r2SCAN+rVV10 predicts that the palladium telluride Pd3Te8 [R-3] has a states at Fermi level with spin-orbit coupling of 0.48 per eV per atom. hybrid DFT (HSE06) gives SrAl2O4 [Pnma] a calculated least direct gap of 6.25 eV. As measured, SrAl2O4 (P21) has a band gap of 6.5 eV.